Calculated properties

r2SCAN run on ZrAgInAl [Pmmm] finished: energy above hull = 59 meV/atom, cohesive energy = 3.96 eV/atom, states at Fermi level = 0.33 per eV per atom, unenhanced Sommerfeld coefficient = 3.08 mJ/(mol K²), density = 7.36 g/cm³
r2SCAN run on ScTiIr2 [P4/mmm] finished: energy above hull = 74 meV/atom, cohesive energy = 6.70 eV/atom, states at Fermi level = 0.88 per eV per atom, unenhanced Sommerfeld coefficient = 8.28 mJ/(mol K²), density = 12.59 g/cm³, formation energy with spin-orbit coupling = -0.953 eV/atom
r²SCAN, harmonic, at constant volume run on Cs₃Bi₄ [Immm] finished: harmonic heat capacity at 298 K by r2SCAN = 173.6 J/(mol K)
r2SCAN run on Mg₃Rh₄Ga [P4/mmm] finished: energy above hull = 1 meV/atom, cohesive energy = 4.32 eV/atom, states at Fermi level = 0.38 per eV per atom, unenhanced Sommerfeld coefficient = 7.12 mJ/(mol K²), density = 8.04 g/cm³
r2SCAN run on BaIn₄ [I4/mmm] finished: vibrational entropy (50 K) = 54.5 J/(mol K), vibrational entropy (100 K) = 119.0 J/(mol K), vibrational entropy (200 K) = 199.0 J/(mol K), vibrational entropy (298 K) = 247.5 J/(mol K), vibrational entropy (600 K) = 334.0 J/(mol K), vibrational entropy (1000 K) = 397.5 J/(mol K)
r2SCAN run on Zr₇Ir₃ [P6₃mc] finished: energy above hull = 28 meV/atom, cohesive energy = 6.78 eV/atom, states at Fermi level = 0.85 per eV per atom, unenhanced Sommerfeld coefficient = 19.9 mJ/(mol K²), density = 9.52 g/cm³, formation energy with spin-orbit coupling = -0.662 eV/atom
r2SCAN run on CaN₂ (calcium diazenide) [I4/mmm] finished: volume at 300 K = 13.20 Å³/atom, density at 300 K = 2.86 g/cm³, static bulk modulus = 82 GPa, bulk modulus at 0 K = 78 GPa, bulk modulus at 300 K = 75 GPa, heat capacity at constant pressure at 300 K = 62.1 J/(mol K); vs experimental value: bulk modulus = 89 GPa (298 K, synchrotron powder XRD in a diamond-anvil cell)
PBEsol+DMFT run on Pd2AsTe [P-6m2] finished: electronic heat capacity coefficient γ = 4.564 mJ/(mol K²)
r²SCAN+rVV10 run on amorphous C92H8 at 3.156 g/cm³ (remark: a learned potential made the glass; the glass is under strong stress) finished: vibrational entropy at 300 K = 0.380 k_B per atom, zero-point energy = 188 meV/atom
r2SCAN run on La2CuAu3Zn4 [P-4m2] finished: energy above hull = 44 meV/atom, cohesive energy = 3.31 eV/atom, states at Fermi level = 0.74 per eV per atom, unenhanced Sommerfeld coefficient = 17.5 mJ/(mol K²), density = 9.85 g/cm³, formation energy with spin-orbit coupling = -0.543 eV/atom
r2SCAN run on BaCoIn₄ [Pmma] finished: energy above hull = 163 meV/atom, cohesive energy = 2.99 eV/atom, states at Fermi level = 0.39 per eV per atom, unenhanced Sommerfeld coefficient = 5.58 mJ/(mol K²), density = 7.18 g/cm³
r2SCAN run on YMnAl [Pnma] finished: energy above hull = 48 meV/atom, cohesive energy = 3.98 eV/atom, states at Fermi level = 0.33 per eV per atom, unenhanced Sommerfeld coefficient = 2.34 mJ/(mol K²), density = 4.43 g/cm³
r2SCAN run on Y₂AgSn [Fm3̄m] finished: lowest optical phonon at the zone centre (negative if imaginary) = 72.53 cm⁻¹, mean linear thermal expansion coefficient at 300 K = 13.20 10⁻⁶/K, mean Grüneisen parameter at 300 K = 1.721, heat capacity at constant pressure at 300 K = 101.72 J/(mol K), entropy at 298.15 K = 186.60 J/(mol K)
r²SCAN+rVV10 run on amorphous 40.8Al₂O₃·49.3ZrO₂·9.9HfO₂ (remark: a learned potential made the glass) finished: vibrational entropy at 300 K = 1.88 k_B per atom, zero-point energy = 80.6 meV/atom
r²SCAN+rVV10 run on ordered La₂Sn₀.₅Ge₀.₅Te [P2/m] finished: energy above hull = 32 meV/atom, cohesive energy = 5.13 eV/atom, states at Fermi level = 0.12 per eV per atom, unenhanced Sommerfeld coefficient = 1.16 mJ/(mol K²), density = 6.16 g/cm³, formation energy with spin-orbit coupling = -1.449 eV/atom
r2SCAN run on Sr₂RuH₆ [Fm3̄m] finished: isochoric heat capacity (50 K) = 28.8 J/(mol K), isochoric heat capacity (100 K) = 56.7 J/(mol K), isochoric heat capacity (200 K) = 84.6 J/(mol K), isochoric heat capacity (298 K) = 110.7 J/(mol K), isochoric heat capacity (600 K) = 165.6 J/(mol K), isochoric heat capacity (1000 K) = 197.1 J/(mol K)
PET-OMat, harmonic, on a structure that the potential relaxed and DFT didn't run on Ni₃Cu₃Te [C2/m] finished: ratio of the lowest phonon gap's upper edge to its lower (1 if there is no gap) by a learned potential = 1, zero-point energy by a learned potential = 31.6 meV per atom, vibrational entropy at 298 K by a learned potential = 227.5 J/(mol K)
r2SCAN run on ZrTiSi4 [Amm2] finished: energy above hull = 11 meV/atom, cohesive energy = 5.43 eV/atom, states at Fermi level = 0.19 per eV per atom, unenhanced Sommerfeld coefficient = 2.76 mJ/(mol K²), density = 4.49 g/cm³
PBEsol+DMFT run on TiAs (titanium arsenide) [P6̄m2], biaxially strained by -3% in the (0001) plane finished: electronic heat capacity coefficient γ = 9.352 mJ/(mol K²)
r2SCAN run on Y₂Au₄Zn₃In [P4̄m2] finished: energy above hull = 73 meV/atom, cohesive energy = 3.43 eV/atom, states at Fermi level = 0.47 per eV per atom, unenhanced Sommerfeld coefficient = 11.1 mJ/(mol K²), density = 10.57 g/cm³, formation energy with spin-orbit coupling = -0.582 eV/atom
r2SCAN run on Sr₅Ta₄O₁₅ [P3̄c1] finished: isochoric heat capacity (50 K) = 98 J/(mol K), isochoric heat capacity (100 K) = 235 J/(mol K), isochoric heat capacity (200 K) = 396 J/(mol K), isochoric heat capacity (298 K) = 475 J/(mol K), isochoric heat capacity (600 K) = 559 J/(mol K), isochoric heat capacity (1000 K) = 583 J/(mol K)
r2SCAN run on PdAu3Al [C2/m] finished: energy above hull = 52 meV/atom, cohesive energy = 3.91 eV/atom, states at Fermi level = 0.28 per eV per atom, unenhanced Sommerfeld coefficient = 3.30 mJ/(mol K²), density = 14.67 g/cm³, formation energy with spin-orbit coupling = -0.327 eV/atom
PBEsol+DMFT run on NbAu₄ [R3̄m] finished: electronic heat capacity coefficient γ = 5.960 mJ/(mol K²)
r²SCAN+U run on Sr₃CoScO₆ [R3̄c] finished: isochoric heat capacity (50 K) = 29 J/(mol K), isochoric heat capacity (100 K) = 89 J/(mol K), isochoric heat capacity (200 K) = 177 J/(mol K), isochoric heat capacity (298 K) = 220 J/(mol K), isochoric heat capacity (600 K) = 258 J/(mol K), isochoric heat capacity (1000 K) = 268 J/(mol K)